DFT results

Task: estimate the r2SCAN+U result for NiCoRhO$_4$ [P4$_1$22].
Answer: mean atomic volume 11 Å^3/atom

Task: estimate the r2SCAN result for Cs$_3$ReH$_8$ [I-42m].
Answer: mean atomic volume 17 Å^3/atom

Task: estimate the r2SCAN+rVV10 result for Rb$_2$LiNbSe$_4$ [Fddd].
Answer: mean atomic volume 32 Å^3/atom

Q: What does PBEsol give for ZrZnInAl [Pmmm]?
A: The mean atomic volume is 18 Å^3/atom.

Q: What does PET-OMat-S (machine-learned potential) give for Rh$_4$Co$_5$ [I4/mmm]?
A: The mean atomic volume is 12 Å^3/atom.

Task: estimate the r2SCAN+D3(BJ) result for In$_3$Ga$_5$Se$_5$S$_3$ [P3m1] (pressure: 0.5 GPa).
Answer: mean atomic volume 25 Å^3/atom

Task: estimate the r2SCAN result for Zr3CN2 [Immm].
Answer: mean atomic volume 12 Å^3/atom

Task: estimate the r2SCAN+U result for Rb2LiPuF6 [Fm-3m].
Answer: mean atomic volume 16 Å^3/atom

Q: What does r2SCAN+rVV10 give for Ba$_3$BiAs$_4$ [Immm]?
A: The mean atomic volume is 33 Å^3/atom.

Q: What does r2SCAN give for SmScAl [I4/mmm]?
A: The mean atomic volume is 26 Å^3/atom.

Task: estimate the WC result for LiCu$_2$BiS$_4$ [I-42m].
Answer: mean atomic volume 21 Å^3/atom

Q: What does r2SCAN+U give for La$_2$FeCrO$_6$ [P2$_1$/c]?
A: The mean atomic volume is 12 Å^3/atom.

Task: estimate the r2SCAN result for Co$_6$NiTa$_2$Sn$_2$ [P3m1].
Answer: mean atomic volume 14 Å^3/atom

Task: estimate the LDA result for YTi$_2$Al$_4$ [I4/mmm].
Answer: mean atomic volume 17 Å^3/atom

Q: What does r2SCAN give for Ti$_2$In [P6$_3$/mmc]?
A: The mean atomic volume is 18 Å^3/atom.

Task: estimate the SCAN result for NbIr3 [Pm-3m] (+2% uniaxial strain along [111]).
Answer: mean atomic volume 15 Å^3/atom
Experimentally, unstrained NbIr3 (Pm-3m) has a volume of 14.75 Å³/atom (diffraction).

Q: What does r2SCAN give for Fr$_3$AmF$_8$ [I4/mmm]?
A: The mean atomic volume is 23 Å^3/atom.

Task: estimate the r2SCAN result for LuCu$_4$Be [P-6m2].
Answer: mean atomic volume 14 Å^3/atom

Q: What does MACE-MPA-0 (machine-learned potential) give for Bi$_2$S$_2$Se [Immm]?
A: The mean atomic volume is 31 Å^3/atom.

Q: What does PBEsol give for Ca2La2Ag2SeS5 [Cm]?
A: The mean atomic volume is 24 Å^3/atom.

Q: What does r2SCAN+rVV10 give for RbSH·H2O [Cmc21]?
A: The mean atomic volume is 16 Å^3/atom.

Task: estimate the HSE06 result for Li3YAs2 [P-3m1].
Answer: mean atomic volume 17 Å^3/atom

Task: estimate the PET-MAD-S 1.6 (machine-learned potential) result for Hf2Ge [I4/mcm] (-0.5% uniaxial strain along [110]).
Answer: mean atomic volume 19 Å^3/atom

Q: What does r2SCAN give for LaInF$_6$ [Fm-3m] (-1% isotropic strain within the (001) plane)?
A: The mean atomic volume is 21 Å^3/atom.